First-principles data

[r2SCAN] Na3PuV2Se6 (C2/m): electrons per atom (filled shells, Pu 6d) = 2.4, electrons per atom (filled shells, Pu 5f) = 5.2, band centre from the valence band top (filled shells, Pu 5f) = -1.44 eV, electrons per atom (filled shells, V 3d) = 3.7, band centre from the valence band top (filled shells, V 3d) = -1.33 eV, electrons per atom (filled shells, Se 4p) = 4.8
[r2SCAN] Ag₇F₁₂Si (R3̄) (remark: has imaginary modes; without LO-TO splitting): highest zone-center phonon = 708 cm⁻¹
[r2SCAN+rVV10] S₈Sb₃Ti (R3̄m): exfoliation energy = 16.9 meV/Å², exfoliation energy = 65 meV/atom, layer states at Fermi level = 0.25 per eV per atom, layer work function = 5.76 eV, layer thickness between outermost nuclei = 3.10 Å
[LDA] GeO₄Zr (Cmmm) (remark: without LO-TO splitting): highest zone-center phonon = 799 cm⁻¹; vs experimental value: GeO4Zr (I41/a): highest zone-centre phonon = 802 cm⁻¹ (powder, Raman spectroscopy)
[r2SCAN] Ir₂O₁₂Sr₆Zn (C2/m): formation energy = -2.27 eV per atom
[r2SCAN] CoGa₃Hf₄ (Pmm2) (remark: metallic, and in good metals electrons carry most of the heat): bulk over shear modulus = 2.06, longitudinal sound speed = 4.38 km/s, transverse sound speed = 2.38 km/s, mean sound speed = 2.65 km/s, Debye temperature = 302 K, minimum lattice thermal conductivity = 0.74 W/(m K)
[r2SCAN] Ca2RhIn8 (P4/mmm), neutral Ca vacancy, 33-atom cell: density of states within about 0.4 eV of the Fermi level = 0.392 states/eV per atom
[r2SCAN] IrPtZn2 (P4/mmm), 193Ir Mössbauer spectrum: isomer shift against Ir metal (Ir) = -1.37 mm/s
[r2SCAN+rVV10] Br₅CdPd (C2/c): interband ε2 (0.5 eV) = 0.15, interband ε2 (0.75 eV) = 0.86, interband ε2 (1 eV) = 1.7, interband ε2 (1.25 eV) = 2.2, interband ε2 (1.5 eV) = 2.8, interband ε2 (2 eV) = 4.6
[r2SCAN] GaN₄PZn₂ (I4̄) (remark: signs depend on the cell's orientation): ions' part of the Pockels coefficient (r41) = 0.12 pm/V, ions' part of the Pockels coefficient (r63) = 0.13 pm/V, ions' part of the Pockels coefficient (r51) = -0.03 pm/V, ions' part of the Pockels coefficient (r13) = -0.04 pm/V
[r2SCAN+D3(BJ)] Sb2InSn (P4/mmm), -3% biaxial strain in the (001) plane: volume = 26.5 Å³ per atom
[r2SCAN+SOC] Ag₂CdGeO₄ (I4̄), CB electrons (remark: The undoped crystal's own electrons and holes change the coefficient by 10 μV/K or more up to 10¹⁹ per cm³ at 300 K, up to 10²⁰ at 600 K and up to 10²⁰ at 900 K, and the second set's often at heavier doping and lower temperature too. Those values hang on the overlap, and on giving electrons and holes the same relaxation time. r2SCAN can close a real gap. HSE06 gives these bands a gap of 0.83 eV): highest power factor over relaxation time (300 K) = 1.4 ×10¹⁰ W/(m K² s), highest power factor over relaxation time (600 K) = 4.4 ×10¹⁰ W/(m K² s), highest power factor over relaxation time (900 K) = 8.3 ×10¹⁰ W/(m K² s)
[PBEsol+D3(BJ)] BaCaO₆RaS (F4̄3m): volume = 12.7 Å³ per atom
[r2SCAN+rVV10] TlAuPuTe3 (Cmcm): formation energy = -0.71 eV per atom
[r2SCAN+rVV10] InSbSe3 (Cmc21): electrons per atom (filled shells, Se 4p) = 4.5, band centre from the valence band top (filled shells, Se 4p) = -2.99 eV
[HSE06+SOC] S₂Se₂Te₃Y₄ (C2/m), CB electrons: highest power factor over relaxation time (with a coefficient of at least 100 microvolt per K, 300 K) = 27 ×10¹⁰ W/(m K² s)
[r2SCAN+rVV10] orthorhombic SiS2 (Ibam), at 300 K: median speed (heat carriers along the worst direction) = 1.4 km/s, median lifetime (heat carriers along the worst direction) = 5.3 ps
[r2SCAN] Ta3B2P (P63/mmc): shear modulus = 162 GPa, Young's modulus = 397 GPa, Poisson ratio = 0.22, density = 12.4 g/cm³, hydrostatic bulk modulus = 239 GPa, universal anisotropy index = 0.38
[r2SCAN+rVV10] Br₆GdLiRb₂ (Fm3̄m): effective density of valence states at 300 K = 3.8e+20 per cm³, distance to the next valence band of its spin = 0.00 eV, distance to the valence top of the other spin = 0.00 eV
[r2SCAN] Ag₂Ir₂O₇ (Fd3̄m): sizes of spin moments (with spin-orbit coupling, Ir) = 0.07 μB, net spin moment (with spin-orbit coupling) = 0.40 μB per formula unit
[r2SCAN] F₅KORb₂Ti (I4mm): energy above hull = 0.0 meV/atom, cohesive energy = 4.71 eV/atom, density = 3.50 g/cm³
[r2SCAN+D3(BJ)-ATM] ordered SnSe₁.₅Te₀.₅ (Pmn2₁): formation energy = -0.35 eV per atom
[r2SCAN+rVV10] defect chalcopyrite Al₂CdSe₄ (I4̄), for T = 600 K: cubic forces at classical thermal displacements percent of harmonic = 25, four phonon percent of heat carrying phonons scattering = 16, tunnelling percent of conductivity = 5
[r2SCAN] LaPdO3 (Pnma): plasma frequency = 3.32 eV, rms Fermi velocity = 4.12 ×10⁵ m/s, resistivity times mean free path = 19.3 ×10⁻¹⁶ Ω m², lowest plasma frequency = 1.94 eV, highest plasma frequency = 3.92 eV, resistivity times mean free path along best axis = 14.0 ×10⁻¹⁶ Ω m²
[r2SCAN+rVV10] I₃Sc (R3̄): energy above hull = 0.0 meV/atom, cohesive energy = 3.58 eV/atom, density = 4.66 g/cm³, formation energy with spin-orbit coupling = -1.419 eV/atom; vs experimental value: cohesive energy = 3.23 eV per atom (heats of formation), density = 4.65 g/cm³, formation enthalpy = -552 kJ/mol (FeCl3 type, 298 K)
[LDA] Al₂CoNi₃ (Pmmm), up-up-down spin configuration: largest spin moment on one atom = 1.249 μB, energy relative to the parallel start = -0.335 meV per Co atom
[r2SCAN] diamond cubic Si (Fd3̄m), for T = 600 K: lattice thermal conductivity = 67 W/(m K), isotopically pure lattice thermal conductivity = 69 W/(m K), lattice thermal conductivity in 100 nm grains = 29 W/(m K), lattice thermal diffusivity = 35 mm²/s, isochoric heat capacity = 1.93 MJ/(m³ K), heat capacity weighted anharmonic linewidth percent of frequency = 0.69
[HSE06] beta-Ga₂O₃, C_O-Sn_Ga (remark: C_O–Sn_Ga(+5) may not be converged): metastable transition level above valence band (+5/+4) = 2.59 eV, metastable transition level below conduction band (+5/+4) = 1.59 eV
[r2SCAN] Mg2RhB6 (Pbam): mean Bader basin volume (Mg) = 5.0 Å³, mean Bader basin volume (Rh) = 15.0 Å³, mean Bader basin volume (B) = 9.8 Å³
[HSE03] CoMnSe₄Zn₂ (P4̄2m), +1.5% [001] uniaxial strain: calculated band gap = 1.70 eV
[r2SCAN+rVV10] NaPuSn2Cl8 (P-1): volume = 28.5 Å³ per atom
[r2SCAN] Ca₃N₆Ti₂V (P2₁/m): bulk modulus = 134 GPa